DFT results

GdFeO3 (space group Pnma)
functional: r2SCAN+U shifted to the HSE06 gap
onset of direct absorption at 1 per μm: 3.73 eV
calculated onset above band gap: 0.08 eV
onset of direct absorption at 10 per μm: 3.94 eV
direct absorption at 589 nm: 0.00 per μm
efficiency of an ideal solar cell 0.5 μm thick by direct absorption: 0.5 %

HgTlPF₆ (space group Cm)
functional: r2SCAN+rVV10
hole mass (at 3° from the normal to the bc plane): 0.41 m_e
hole mass (along b): 0.72 m_e
hole mass (at 3° from c): 5.2 m_e

Y2SiTe (space group R-3m), temperature: 300
functional: HSE
remark: without scattering by electrons; metallic, and in good metals electrons carry most of the heat; the lattice part leaves out scattering by electrons, so may be too high
lattice thermal conductivity in its best direction at 300 K by the Boltzmann equation in HSE06: 12.98 W/(m K)
mean lattice thermal conductivity with one isotope of each element at 300 K by the Boltzmann equation in HSE06: 13.18 W/(m K)
lattice thermal conductivity along a at 300 K by the Boltzmann equation in HSE06: 12.24 W/(m K)
lattice thermal conductivity along b at 300 K by the Boltzmann equation in HSE06: 12.24 W/(m K)
lattice thermal conductivity along c at 300 K by the Boltzmann equation in HSE06: 12.98 W/(m K)

Al₃AgSb₂Te₂ (space group P4̄m2)
functional: r²SCAN
volume: 30.1 Å³/atom

Ga₂PtCa₅ (space group I4/mcm)
functional: r²SCAN
electrons outside the atoms per formula unit: 0.04

Se2S (space group P1)
functional: r2SCAN+rVV10
remark: without LO-TO splitting
highest zone-center phonon frequency: 377 cm-1

VMgY₂O₆ (space group P2₁/c), (010) surface plane, terminated by 2 O over Y, from the bulk band edges
functional: r2SCAN+U
surface ionization energy: 5.36 eV

Mo5Si2As (space group I4/mcm), (001) surface
functional: r²SCAN
surface energy: 1.33 J/m2

CdCaAs (space group C2/m)
functional: SevenNet-l3i5+D3(BJ) (machine-learned potential)
volume: 25.2 Å³/atom

Bi₂NaCl₇ (space group P1̄)
functional: r2SCAN+rVV10 shifted to the HSE06 gap
onset of direct absorption at 1 per μm: 4.53 eV
calculated onset above band gap: 0.24 eV
onset of direct absorption at 10 per μm: 4.66 eV
direct absorption at 589 nm: 0.00 per μm
efficiency of an ideal solar cell 0.5 μm thick by direct absorption: 0.0 %

MnMoV₆ (space group P4/mmm)
functional: r²SCAN
bulk modulus: 147 GPa

Li2CaThTe4 (space group P2/m), neutral Li vacancy (site 2 of 2), 32-atom cell
functional: HSE
calculated widest gap near the Fermi level: 1.508 eV
calculated gap between filled and empty levels: 0.000 eV

AlN (aluminum nitride), C substituting for N (C_N)
functional: HSE
net spin moment (charge +1): 2 μB
net spin moment (charge 0): 1 μB
net spin moment (charge -1): 0 μB

Al₂Fe₃Si₃O₁₂ (space group Cc)
functional: r2SCAN+U and HSE06
electronic permittivity: 3.31
ionic permittivity: 9.71
refractive index: 1.82
birefringence: 0.000
reflectance below the gap: 0.084
electronic polarisability: 19.9 Å³ per formula unit
expt.: Al2Fe3Si3O12 (almandine, Ia-3d): refractive index 1.829 (at 589 nm)

Li2SrF4 (space group I-4)
functional: r2SCAN+rVV10
formation energy: -3.54 eV/atom

V₂Ca₄O₉ (space group P3̄c1)
functional: r²SCAN
electron mass (in the ab plane): 40 m_e
electron mass (along c): 5.4 m_e

Co₃Ti₂Mg (space group P4/mmm)
functional: r²SCAN
reflectance (450 nm): 53 %
reflectance (550 nm): 53 %
reflectance (633 nm): 51 %
reflectance (650 nm): 51 %

CaK₂Br₄, (100) slab, roughly 12 angstroms thick, using the ordered phase's crystallographic axes, outermost bromine atoms replaced by chlorine
functional: HISS+SOC
calculated smallest direct gap: 5.788 eV

CuSrTeF (space group P4/nmm), -2.4% [100] uniaxial strain
functional: r²SCAN
lattice constant c: 9.347 Å
density: 6.030 g/cm³
mean distance to the nearest neighbour: 2.564 Å
shortest distance from Cu to its first shell of neighbours: 2.644 Å
longest distance from Cu to its first shell of neighbours: 2.963 Å
mean transverse strain: 0.772 %
expt.: unstrained CuSrTeF (P4/nmm): a = 4.247, c = 9.2 Å (diffraction cell quoted from ICSD entry 183708)

HgCd2SeS2 (space group Cmc21), F on S's site
functional: r2SCAN+rVV10 with HSE06 band edges
transition level above valence band (+1/-1): 1.27 eV
transition level below conduction band (+1/-1): 0.12 eV

NiMn₂Fe (space group P2/m), cell parameters taken from FePd₂Ni
functional: r2SCAN+SOC
net magnetic moment: 2.77 μB/atom

CH3CsN2O (space group P212121)
functional: r2SCAN+rVV10 shifted to the HSE06 gap
onset of direct absorption at 1 per μm: 6.13 eV
calculated onset above band gap: 0.31 eV
onset of direct absorption at 10 per μm: 6.44 eV
direct absorption at 589 nm: 0.00 per μm
efficiency of an ideal solar cell 0.5 μm thick by direct absorption: 0.0 %

CaLaPtSi3 (space group Fmmm)
functional: r²SCAN
states at the Fermi level: 0.20 per eV per atom

antiperovskite Sc3InN (space group Pm-3m), -1.2% uniaxial strain along [110]
functional: HSE
lowest optical phonon at the zone centre (negative if imaginary): 155.0 cm⁻¹